[DFT (r2SCAN)] orthorhombic MnScAlS4 in Imma: b-axis hole effective mass = 0.57 m0, a-axis hole effective mass = 0.64 m0, hole mass parallel to the c-axis = 10 m0
[DFT (r2SCAN)] orthorhombic NbMo2Si6 in C222: d_max from Nb to its first coordination shell = 2.720 Å
[DFT (r2SCAN)] AlSbO4 in Cmmm: Al 3p electron count per atom (filled states) = 0.7, barycentre of the filled part of the Al 3p band referenced to the valence band edge Ev = -4.25 eV, Sb 5s electron count per atom (filled states) = 0.7, barycentre of the filled part of the Sb 5s band referenced to the valence band edge Ev = -8.81 eV, Sb 5p electron count per atom (filled states) = 1.1, barycentre of the filled part of the Sb 5p band referenced to the valence band edge Ev = -5.36 eV
[r2SCAN+rVV10] cubic YP (100)/cubic NdSe (100) stack: interfacial work of separation = 0.94 J m-2, shortest film–substrate distance = 2.95 Å, contact potential across the interface = 1.52 eV
[DFT (r2SCAN)] cubic PdAsTe in P213: elastic constant C11 = 163 GPa, elastic constant C12 = 62.2 GPa, elastic constant C44 = 33.3 GPa
[DFT (r2SCAN)] tetragonal Zn2GeSiP4 in I-4: most intense Raman peak = 332 cm^-1, percent area of the most intense Raman band = 20, scattering efficiency of the strongest Raman line = 940 ×10⁻⁹ per cm per sr, Raman efficiency (total) = 4800 ×10⁻⁹ per cm per sr, isotropic average of the electronic dielectric tensor = 10.02
[DFT (r2SCAN)] Lu2TiO5 in Pnma: average Bader volume of Lu = 11.9 Å3, average Bader volume of Ti = 7.6 Å3, average Bader volume of O = 14.2 Å3
[r2SCAN+rVV10] orthorhombic Ba3TiAs3 in Cmce: site-projected magnetic moment of Ti = 0.57 μ_B
[r2SCAN+rVV10] rhombohedral Sr2SeS in R-3m: κL along the highest-κ direction at 300 K (r2SCAN, BTE) = 8.53 W/(m K)
[DFT (r2SCAN)] La2CuGa3 in Pmm2 (remark: metallic, and in good metals electrons carry most of the heat): K/G = 2.37, speed of sound (longitudinal) = 4.09 km/s, shear wave velocity = 2.12 km/s, average speed of sound = 2.38 km/s, T_Debye = 247 K, minimum phonon thermal conductivity = 0.57 W/(m K)
[DFT (r2SCAN)] VB in Pnma: formation enthalpy = -0.91 eV/atom [experiment: VB (Cmcm): formation enthalpy -138.49 kJ/mol (298 K)]
[EAM (force field)] cubic TaPt3 in Pm-3m, +2% biaxial strain in the (110) plane: atomic volume = 16.1 Å³ per atom [experiment: unstrained TaPt3 (Pmmn): volume 15.39 Å³/atom (diffraction)]
[DFT-PBEsol] hexagonal CoGe in P6/mmm: shear modulus μ = 105 GPa, tensile modulus = 264 GPa
[DFT (r2SCAN)] orthorhombic MgCu5 in Cmmm: lowest optical phonon frequency at Γ (imaginary shown as negative) = 141.4 cm^-1
[r2SCAN+rVV10] rhombohedral CsEuS2 in R-3m: g(EF) = 0.66 per eV per atom
[DFT (r2SCAN)] orthorhombic V2CuZn in Pmma: reflectivity at 450 nm = 53 %, reflectivity at 550 nm = 53 %, reflectivity at 633 nm = 54 %, reflectivity at 650 nm = 56 %
[r2SCAN+U] tetragonal SrTi2Nb2O6 in P4/mmm: Sr-site Vzz = -1.24 ×10²¹ V/m², EFG asymmetry (Sr) = 0.00, modulus of the strontium nuclear quadrupole coupling e²Qq/h = 9.16 MHz, highest Sr NQR frequency = 1.53 MHz, Ti-site Vzz = -5.36 ×10²¹ V/m², EFG asymmetry (Ti) = 0.00
[r2SCAN+rVV10] a-La2O3–GeO2–TiO2–Ta2O5 (20.1 mol% La2O3, 35.1 mol% GeO2, 35.1 mol% TiO2, 9.7 mol% Ta2O5) (remark: a learned potential made the glass): isochoric specific heat capacity from harmonic phonons at 100 K = 0.177 J/g·K, isochoric specific heat capacity from harmonic phonons at 150 K = 0.261 J/g·K, isochoric specific heat capacity from harmonic phonons at 200 K = 0.325 J/g·K, isochoric specific heat capacity from harmonic phonons at 250 K = 0.373 J/g·K, isochoric specific heat capacity from harmonic phonons at 300 K = 0.409 J/g·K, isochoric specific heat capacity from harmonic phonons at 400 K = 0.456 J/g·K
[DFT (r2SCAN)] tetragonal Rh4IrGa5 in P4/mmm: product of resistivity and electron mean free path along the least favourable axis = 19.0 ×10⁻¹⁶ Ω m²
[DFT (r2SCAN)] monoclinic Rh3Ir2Pt4 in C2/m, 193Ir Mössbauer resonance: chemical isomer shift of Ir relative to iridium metal = 0.03 mm/s
[DFT (r2SCAN)] Nb4Se3S in P-6m2, at 10 GPa: lowest optical phonon frequency at Γ (imaginary shown as negative) = 94.59 cm^-1
[DFT (r2SCAN)] rhombohedral MgAl2ZrN4 in R-3m: theoretical density = 4.19 g cm⁻³, formation energy ΔEcp relative to the most competing phases = 187 meV atom⁻¹, E_coh = 5.65 eV/atom
[G0W0@r2SCAN+U] murdochite-type Ni6MnO8 in Fm-3m, start: r²SCAN+U: QP energy gap Eg (G0W0, r2SCAN+U starting point) = 3.43 eV, smallest direct QP gap between same-spin bands from one-shot GW on r2SCAN+U = 3.60 eV, energy separation between spin-up and spin-down conduction band minima from single-shot GW on r2SCAN+U = 0.63 eV, valence band edge spin splitting (G0W0 on r2SCAN+U) = 0.06 eV
[DFT (r2SCAN)] tetragonal La3Ni2B2N3 in I4/mmm, neutral lanthanum monovacancy, site 4e at 0 0 0.37, La-rich: defect formation energy = 3.85 eV
[AM05] cubic ZrNb in Fd-3m: N(E) within ~0.2 eV of EF = 1.694 states/eV per atom, Fermi velocity averaged over the Fermi surface = 4.215 10⁵ m/s
[DFT (r2SCAN)] tetragonal Ce4ThN5H4 in I-4: site-projected magnetic moment of Ce = 0.22 μ_B
[DFT (r2SCAN)] hexagonal Ti6MnTe2 in P-62m (remark: metallic, and in good metals electrons carry most of the heat): K/G = 2.13, speed of sound (longitudinal) = 5.44 km/s, shear wave velocity = 2.92 km/s, average speed of sound = 3.26 km/s, T_Debye = 373 K, minimum phonon thermal conductivity = 0.93 W/(m K)
[DFT (r2SCAN)] cubic La4Pd12Cu in Im-3m: PDOS(EF) of lanthanum 5d orbitals per eV per atom of La = 0.26, PDOS(EF) of lanthanum 4f orbitals per eV per atom of La = 0.024, PDOS(EF) of palladium 4d orbitals per eV per atom of Pd = 0.059, PDOS(EF) of copper 3d orbitals per eV per atom of Cu = 0.18
[DFT (r2SCAN)] ZrTiSb2 in P21: bulk elastic modulus = 109 GPa
[r2SCAN+rVV10] CsRbHBr3 in Cmcm: energy above the convex hull = 60 meV atom⁻¹, E_coh = 2.80 eV/atom, theoretical density = 3.29 g cm⁻³
[DFT (r2SCAN)] Ba2ScGaO5 in Imma: square root of the a-axis mean-square displacement of Ga at 298 K = 0.064 Å, rms displacement of Ga along the b axis at 298 K = 0.063 Å, root-mean-square displacement of gallium along the c axis at 298 K = 0.068 Å, square root of the a-axis mean-square displacement of O at 298 K = 0.099 Å, rms displacement of O along the b axis at 298 K = 0.091 Å, root-mean-square displacement of oxygen along the c axis at 298 K = 0.096 Å
[DFT (r2SCAN)] tetragonal ScMn4Al8 in I4/mmm: formation enthalpy = -0.34 eV/atom